DFT results

| Formula | Symmetry | Case | experiment | Theory | Remark | Calculated band gap [eV] |
|---|---|---|---|---|---|---|
| WIr2Al | - | thin (110)-oriented layer, ≈10 Å thick, Al → Ni substitution at the outermost Al sites | - | HSE06 | - | 0.00 |
| Ca3WN3 | P63/m | - | - | HSE06 | - | 0.00 |
| Mg2NbIr | F-43m, no. 216 | (110) slab, slab thickness = 13.5 Å | - | HSE06 | - | 0.00 |
| LaSi2 | P6/mmm | - | LaSi2 (I41/amd): band gap = 0 eV (a metal, no gap) | LDA | - | 0.00 |
| InPaO4 | P2/c, no. 13 | - | - | DD-r²SCANH with spin-orbit coupling | - | 4.99 |
| ZrVO4 | Pc, no. 7 | - | - | PBEsol+DMFT | - | 0.54 |
| ZrSnO4 | P2/c, no. 13 | start: r²SCAN | - | GW (G0W0 from r²SCAN) | - | 5.70 |
| scheelite CaWO4 | - | geometry: r2SCAN | - | DD-RSH-CAM with spin-orbit coupling | - | 7.30 |
| Tl3Y2ScTe6 | C2/m, no. 12 | - | - | r²SCAN+rVV10 | - | 0.56 |
| CsRb3K2Bi2 | P3m1, no. 156 | - | - | r²SCAN+rVV10 | - | 0.27 |
| GeSb2Te4 | C2/m, no. 12 | - | - | r²SCANh | - | 0.67 |
| Mo2NbSnS8 | Amm2, no. 38 | - | - | HSE06+D3(BJ) | - | 0.00 |
| NaAu3Ge | Pa-3 | - | - | HSE06 | - | 0.00 |
| Pr6N3S4Br | Pnma, no. 62 | - | - | HSE06 | 4f levels left out | 2.09 |
| Mg4CdZnO6 | P-3m1 | - | - | vdW-DF3-opt2 | - | 2.18 |
| Ba3AlN3 | P-1, no. 2 | - | - | HSE06 | - | 1.33 |
| Ba2Ca2Sb2O | I4/mmm, no. 139 | - | - | PBEsol | - | 0.30 |
| beta-YSF | - | - | - | r2SCAN | - | 2.97 |
| CaMg2InO | P4/mmm, no. 123 | - | - | OFR2 | - | 0.00 |
| Y2In2AlN5 | R-3m, no. 166 | - | - | HSE06 | - | 2.50 |
| Ba2SrCl6 | P-62m, no. 189 | - | - | HSE06 | - | 5.74 |
| Cu3Co4Ni5 | Pmm2 | at 20 GPa | - | LDA | - | 0.00 |
| Ti6O | P-31m, no. 162 | uniaxial strain ∥ [11-20]: +2%, transverse dimensions constant | - | HSE06 | - | 0.00 |
| NiSiP2 | P-4m2, no. 115 | - | - | HSE06 | - | 0.00 |
| CsK3Ge9 | I4mm, no. 107 | - | - | G0W0 with spin-orbit coupling | - | 2.05 |
| Ba2Cu2SSe2 | C2/m, no. 12 | - | - | HLE17 | - | 1.96 |
| In3Ga4AlP8 | Pm, no. 6 | - | - | B1WC | - | 1.70 |
| Cd3SnS3Se | R3m, no. 160 | - | - | HSE06 | doubtful | 0.44 |
| ZnIn2Se4 | I-4 | - | band gap = 1.82 eV (defect chalcopyrite, photoelectric) | r²SCANh | - | 2.02 |
| RhSbTeO6 | P-1 | - | - | r²SCAN+rVV10 | - | 1.11 |
| RhCu5 | P4/mmm, no. 123 | (110) slab, slab thickness = 3.7 Å | - | PBEsol | - | 0.00 |
| Ga2BP2As | I-4m2, no. 119 | - | - | LDA | - | 0.38 |